CdI2-type SiS2 [P-3m1, No. 164], +0.75% axial strain in the [11-20] direction; PBEsol+D3; volume: 17.5 Å^3/atom; vs experiment: unstrained SiS2 (I-42d): volume = 21.34 Å³/atom (diffraction)
cubic Y2O3 [Ia-3], Ca on Y's site next to F on O's site; hybrid DFT (HSE06); E_bind ((Ca_Y–F_O)⁺¹ from Ca_Y⁰ + F_O⁺¹, energy cost of separating the pair): 0.30 eV; E_bind ((Ca_Y–F_O)⁰ from Ca_Y⁻¹ + F_O⁺¹, energy cost of separating the pair): 0.54 eV
trigonal Sc4Sn2CN [P-3m1, No. 164]; DFT (r2SCAN); resistivity ρ at 300 K: 24.0 micro-ohm cm
orthorhombic YMgB14 [Imma, No. 74]; DFT (r2SCAN); Y 4d orbital occupancy per atom: 1.9; occupied Y 4d band centre relative to EF: -4.86 eV; B 2p orbital occupancy per atom: 2.4; occupied B 2p band centre relative to EF: -6.50 eV
monoclinic NaGaBi [C2/m, No. 12], +1.2% shear, axes [100] and [010]; DFT (r2SCAN); DOS near EF (about ±0.2 eV): 0.068 states/eV per atom; strain energy per atom: -0.033 meV/atom
LaMg2(111) on CaAl4O7(100); r2SCAN+rVV10; shortest distance across the interface: 2.14 Å; interface dipole potential step ΔV: 1.36 eV
rhombohedral BaPb3 [R-3m, No. 166]; PBEsol+D3(BJ); DOS near EF (about ±0.4 eV): 0.520 states/eV per atom
rhombohedral ordered Cd0.2Hg0.4Zn0.4S [R3m, No. 160]; PET-OMAD-S (machine-learned potential) (remark: without LO-TO splitting); ω_max(Γ): 332 cm-1